Simulation summary

Within r2SCAN meta-GGA, the 119Sn Mössbauer effect in tetragonal Sn$_{3}$CuPt$_{4}$Sr$_{2}$ (space group P$\bar{4}$m2) is found to have a mean IS (vs. CaSnO$_{3}$ or SnO$_{2}$) of 1.67 mm/s. Within r2SCAN meta-GGA, rhombohedral In$_{2}$Sr$_{4}$Ba (space group R$\bar{3}$m) is found to have a Ba 5d partial density of states at the Fermi level per eV per Ba atom of 0.043, a Sr 4d partial density of states at the Fermi level per eV per Sr atom of 0.10, an In 5s partial density of states at the Fermi level per eV per In atom of 0.003 and an In 5p partial density of states at the Fermi level per eV per In atom of 0.33. Within r2SCAN meta-GGA, monoclinic SnAuPd$_{6}$ (space group C2/m) is found to have a stiffness coefficient c$_{11}$ of 236 GPa, a stiffness coefficient c$_{12}$ of 160 GPa, a stiffness coefficient c$_{13}$ of 128 GPa, a stiffness coefficient c$_{22}$ of 205 GPa, a stiffness coefficient c$_{23}$ of 145 GPa and a stiffness coefficient c$_{33}$ of 247 GPa. Measurements on YB2C2 (P4/mbm) find a band gap of 0 eV (a metal, no gap). Within r2SCAN meta-GGA, tetragonal YB$_{2}$C$_{2}$ (space group I4/mcm) is found to have a theoretical electronic band gap of 0.00 eV.